Formula  Space group  System  Method  Remark  Theoretical band gap [eV]  measured
CdSiPBi  I2_12_12_1, orthorhombic  [010] axis strained uniaxially by +1.2%  HSE  -  0.30  -
NiNCl2  C2/m, monoclinic  -  HSE  -  4.22  -
NaGeBr3  R3c, rhombohedral  -  r2SCAN+rVV10  -  2.32  -
GdZrO4  P-1, triclinic  -  r²SCAN  -  0.89  -
BaIn2Sb2  R-3m, rhombohedral  -  HSE  -  0.00  -
Y2W2O7(TeO3)2  P-1  -  r²SCAN  -  3.54  -
Mg4SSe3  Pm-3m, cubic  -  r²SCAN  -  2.57  -
C2H2BF3IN  P2_1/c, monoclinic  -  HSE  -  3.97  -
GaSe0.5Te0.5  P6_3/mmc, hexagonal  randomly mixed alloy  HSE  -  1.42  GaTe0.5Se0.5 (alloy, monoclinic, C2/m): band gap 1.8 eV (nanostructure, photoluminescence)
spinel HgCr2S4  -  -  B3LYP  -  1.37  optical gap 1.4 eV (spinel, 298 K)
Ni3Cu2Al  P-3m1, trigonal  (0001) slab, 6.2 Å thick film  LDA  -  0.00  -
IrN2  P2_1/c, monoclinic  [010] axis strained uniaxially by +1.2%  HSE  -  1.20  -
RbU2Se5  Immm, orthorhombic  -  HSE  -  0.00  -
Bi2Te2O7  C2/m, monoclinic  [100] axis strained uniaxially by +1%  TASK  -  3.74  -
Cu0.75Ag0.25InSe2  I-42d, tetragonal  randomly mixed alloy  HSE  -  0.80  -
SrAgCrF6  P2_1/c, monoclinic  -  HSE  -  5.07  -
Sr4ScTi3O12  Im-3m, cubic  -  HSE  -  0.00  -
NaGaTe2  Pna2_1, orthorhombic  -  evGW0  -  2.98  -
Zn0.375Ge0.625Se  Pnma, orthorhombic  randomly mixed alloy  HSE  The cell didn't keep the structure that is given, since its atoms moved up to 1.7 Å from their sites and it was strained by 10%, so its values are those of a distorted form; The semilocal gap was 0.05 eV narrower at other k-points than at the end members' valleys, so the gap is too wide by about that  1.56  -
CaZn5Se2Te4  P3m1, trigonal  -  PBEsol0  -  2.15  -
KCaAlTe3  Cmcm, orthorhombic  -  HSE  -  1.98  -
Cd4HgS5  R3m, rhombohedral  at 8 gigapascals  LDA  -  0.53  -
KTl2TaSe4  I-42m, tetragonal  -  N12  -  2.21  -
LiPtAl2  Fm-3m, cubic  -  HSE  -  0.00  -